Computed values

Formula & Symmetry & Case & Method & Remark & Result & expt. \\
\hline
PtCoO$_{2}$ & R$\bar{3}$m, #166 & - & vdW-DF-C09 & - & computed band gap 0.0 eV & band gap 0 eV (delafossite 3R, metallic, no gap) \\
vanadium dioxide (VO$_{2}$) & Cmcm, #63 & (110)-oriented surface, 4.7 Å thick film & PBEsol+DMFT & - & largest lasting moment of a d shell in the paramagnet 1.877 μB; largest instantaneous moment of a d shell 2.131 μB & - \\
zinc-blende ZnS & - & diffusion of interstitial Na, q = +1 & r2SCAN meta-GGA & this method missed its lab check & migration barrier (in all three dimensions) 0.98 eV & - \\
C$_{6}$H$_{18}$I$_{6}$N$_{2}$Pb & P2$_{1}$/c, #14 & - & r2SCAN+rVV10 & - & bulk modulus 14 GPa & - \\
La$_{5}$Ni$_{2}$As & P2$_{1}$/c, #14 & - & r2SCAN meta-GGA & - & formation energy -0.6 eV per atom & - \\
CaTiN2 & P4/nmm & - & r2SCAN meta-GGA & - & distance to the next valence band 0.00 eV & - \\
BaNiF$_{6}$(10$\bar{1}$0) (R$\bar{3}$m) deposited on Sc$_{2}$O$_{3}$(100) (Ia$\bar{3}$) & - & - & r2SCAN+rVV10 & - & work of separation 1.05 J/m²; shortest distance across 2.00 Å; interface dipole 1.41 eV & - \\
C$_{5}$H$_{9}$NOS & P2$_{1}$/c, #14 & - & r2SCAN+rVV10 & - & electrons per atom (filled shells, N 2p) 3.8; band centre from the valence band top (filled shells, N 2p) -5.77 eV; electrons per atom (filled shells, S 3p) 4.4; band centre from the valence band top (filled shells, S 3p) -1.05 eV & - \\
Np$_{2}$SnCl$_{8}$ & C2/m, #12 & Mössbauer hyperfine parameters of 237Np & r2SCAN+rVV10 & - & isomer shift against NpAl2 (Np) 32 mm/s & - \\
K$_{2}$MoF$_{6}$ & P$\bar{3}$m1, #164 & - & r2SCAN+U & - & magnetisation 0.17 T & - \\
vanadium sesquioxide (V$_{2}$O$_{3}$) & P$\bar{1}$, #2 & - & r2SCAN+U & - & largest spin moment within a sphere 1.51 μB & V2O3 (monoclinic, C2/c): ordered moment 1.2 μB (for V, neutron diffraction) \\
Ca$_{5}$VO$_{6}$ & C2/m, #12 & (131)-oriented surface, terminated by Ca$_{5}$VO$_{6}$ over Ca$_{5}$VO$_{6}$, from the bulk band edges & HSE06 hybrid DFT & - & surface electron affinity -0.6 eV & - \\
CaMgPt$_{2}$Al$_{2}$ & P$\bar{3}$m1, #164 & (10$\bar{1}$0)-oriented surface, 7.6 Å thick film & MS-B86bl & doubtful: it includes the strain energy of another functional's geometry & surface energy 1.6 J/m² & - \\
Cd5SSe4 & R3m & - & r2SCAN meta-GGA & without LO-TO splitting & highest zone-center phonon 276 cm⁻¹ & - \\
Sc$_{2}$Se$_{2}$S & Immm, #71 & - & r2SCAN meta-GGA & - & elastic constant (C44) 22.4 GPa; elastic constant (C55) 40.5 GPa; elastic constant (C66) 34.6 GPa & - \\
Be$_{2}$CdGe$_{5}$As$_{2}$Te$_{2}$ & P$\bar{4}$m2, #115 & - & G0W0 with spin-orbit coupling & - & computed band gap 0.7 eV & - \\
LaNiAg & Cmcm & - & r2SCAN meta-GGA & - & phonon-limited resistivity at 300 K 39 μΩ cm & - \\
Pt$_{3}$AuSb$_{8}$ & R$\bar{3}$, #148 & - & r2SCAN meta-GGA & metallic, and in good metals electrons carry most of the heat & bulk over shear modulus 1.91; longitudinal sound speed 4.17 km/s; transverse sound speed 2.31 km/s; mean sound speed 2.58 km/s; Debye temperature 268 K; minimum lattice thermal conductivity 0.60 W/(m K) & - \\
Hf$_{3}$Zr$_{2}$C$_{4}$N & R3m, #160 & - & HSE06 hybrid DFT & doubtful: it includes the strain energy of another functional's geometry & formation energy -1.2 eV per atom & - \\
SnGe$_{2}$ & I$\bar{4}$m2, #119 & - & DFT-LDA & doubtful: it includes the strain energy of another functional's geometry & formation energy 0.0 eV per atom & - \\
sodium perrhenate (NaReO$_{4}$) & I4$_{1}$/a, #88 & (101)-oriented surface, 9.8 Å thick film & HSE06@PBE & - & computed band gap 5.4 eV & - \\
Ti4AlC2Se & P-6m2 & - & r2SCAN meta-GGA & - & interband ε2 (0.5 eV) 45; interband ε2 (0.75 eV) 47; interband ε2 (1 eV) 33; interband ε2 (1.25 eV) 28; interband ε2 (1.5 eV) 21; interband ε2 (2 eV) 17 & - \\
ScHf$_{3}$Rh$_{4}$ & Pmmm, #47 & - & r2SCAN meta-GGA & - & nearest neighbours (Hf–Rh) 2.76 Å; nearest neighbours (Sc–Rh) 2.81 Å & - \\
CaPb3 on ZnO(10-10) & - & - & r2SCAN meta-GGA & - & interface energy -1.64 J/m² & - \\